r²SCAN+rVV10 and r²SCAN predicts that Pb₂Ti₃O₈ (#12) has a vibrational frequency with the highest IR intensity of 219 1/cm, an integrated molar absorption coefficient of the strongest IR band of 4632 km/mol, a total IR intensity of 20122 km/mol and a highest polar LO phonon frequency of 713 1/cm.
r2SCAN gives LaNi₂Al₃ (#63) a plasma energy ħω_p of 3.3 eV, a ⟨v_F²⟩^(1/2) of 0.41 ×10⁶ m/s, a N(E_F) for both spins of 0.43 per eV per atom, a dimensionless electron–phonon coupling (EPC) strength λ of 0.22, a λ_tr of 0.24 and a median phonon energy weighted by α_tr²F(ω)/ω of 16 meV.
r²SCAN+U gives CaLaFeVO₆ (#1) a per-atom electron population of the occupied V(3d) states of 2.9, an occupied V 3d band centre relative to the VBM of -3.63 eV, a per-atom electron population of the occupied O(2p) states of 5.0 and an occupied O 2p band centre relative to the VBM of -3.46 eV.
r2SCAN predicts that a (0 0 1) slab of calcium scandate (#62) has an E_surf of 1.20 J/m2.
first-order quasi-harmonic phonons in HSE06+D3 (with r²SCAN's k-mesh correction) predicts that GaAlTe₂ (#187) has a Reuss bulk modulus B_R at 300 K (HSE06) of 27.7 GPa, a HSE06 volume at 300 K including vibrational effects of 29.27 Å^3/atom and a fraction of the positive expansion contribution compensated by NTE modes (mode Grüneisen parameter γ_i < 0) at 300 K, calculated with HSE06 of 3 %.
r2SCAN gives Y₂Ti₃B₂ (#59) a maximum magnetic moment on an individual atom of 1.00 μ_B, a volume magnetization μ_0M of 0.00 T, a Fermi-level spin polarization magnitude of 0.00 % and an energy of the lowest non-ferromagnetic order relative to the ferromagnetic state of -11 meV per magnetic atom.
r²SCAN+rVV10 gives amorphous Si65La18Ti11Zr6 oxide (remark: a learned potential made the glass) a Cahill minimum lattice thermal conductivity at 300 K of 0.89 W/(m·K), a Cahill minimum lattice thermal conductivity κ_min at high temperature of 0.99 W/(m·K), a longitudinal sound velocity of 4.95 km s⁻¹ and a transverse sound velocity of 2.74 km s⁻¹.
r²SCAN+rVV10 shifted to the HSE06 gap predicts that Sr₆As₃P (#14) has a n (λ = 589 nm, E at 12° to a) of 3.21, a n (λ = 589 nm, E at 47° to c) of 3.33 and a refractive index n along [010] at λ = 589 nm of 3.46.
r2SCAN gives Na migration by the interstitial mechanism in SiO2 (P3221) (α-quartz, charge +1) a migration barrier E_m in the [0 0 1] direction of 0.12 eV and an upper bound on the 3D migration barrier of 0.95 eV.
r2SCAN predicts that tetragonal triuranium silicide (+2.4% biaxial strain parallel to (100)) has a cell volume per atom of 19.6 Å^3/atom. In experiments on unstrained U3Si (I4/mcm), the volume is 19.77 Å³/atom (diffraction).
PBEsol gives Ca2SrHf2O7 (I4/mmm) a hole eff. mass (directional harmonic avg.) of 1.367 m0.
r2SCAN gives Nb₄RhC₂ (#63) an EFG tensor eigenvalue V_zz for Rh of -10.1 ×10²¹ V/m², an EFG asymmetry parameter η at the Rh site of 0.91, an EFG tensor eigenvalue V_zz for C of -0.23 ×10²¹ V/m² and an EFG asymmetry parameter η at the C site of 0.44.
r2SCAN predicts that Ba₂InOsO₆ (#225) has a stiffness matrix element C11 of 286 GPa, a stiffness matrix element C12 of 98.2 GPa and a stiffness matrix element C44 of 82.2 GPa.
r2SCAN gives CaRhZnGe₂ (#119) an interband ε_2 at 0.5 eV of 58, an interband ε_2 at 0.75 eV of 38, an interband ε_2 at 1 eV of 28, an interband ε_2 at 1.25 eV of 13, an interband ε_2 at 1.5 eV of 11 and an interband ε_2 at 2 eV of 8.6.
r²SCAN+rVV10 with HSE06 band edges predicts that aluminum nitride (10-10) [P6₃mc] contacted by molybdenum phosphide (10-10) [P-6m2] (remark: this method failed a lab check: a barrier's change between two metals on one substrate) has an electron injection barrier of 1.94 eV and a hole injection barrier of 3.71 eV.
PBEsol predicts that cesium lead tribromide (#63) (remark: without LO-TO splitting) has a highest optical phonon frequency at Γ of 144 1/cm.